Net moment, by material and method

MnCoSn (P63/mmc). Experiment gives 0.7 μB (saturation moment per atom, Ni2In type). Calculations give 1.07 μB/atom with DFT-LDA, 1.513 μB/atom with r2SCAN meta-GGA, 1.133 μB/atom with optB86b-vdW, 1.135 μB/atom with DFT (PBEsol) and 1.157 μB/atom with DFT (PBE).

Mn3O4 (I41/amd). In the lab it is 0.264 μB (saturation moment per atom, body-centred tetragonal, 0 K). Calculations give 0 μB/atom with DFT (PBE), 0 μB/atom with r2SCAN meta-GGA, 0 μB/atom with HSE06 hybrid DFT, 0 μB/atom with r2SCANh and 0 μB/atom with r2SCAN+U+rVV10.

hexagonal Th2Fe7. Experiment gives 1.07 μB (saturation moment per atom, Ce2Ni7 type, 0 K). Calculations give 1.712 μB/atom with r2SCAN meta-GGA.

low-temperature monoclinic Sr3Cr2O8. Experiment gives 0.1515 μB (saturation moment per atom, monoclinic, orbitally ordered, single crystal, in a saturating field, 1.5 K, pulsed high-field magnetisation). Calculations give 0 μB/atom with r2SCAN+U.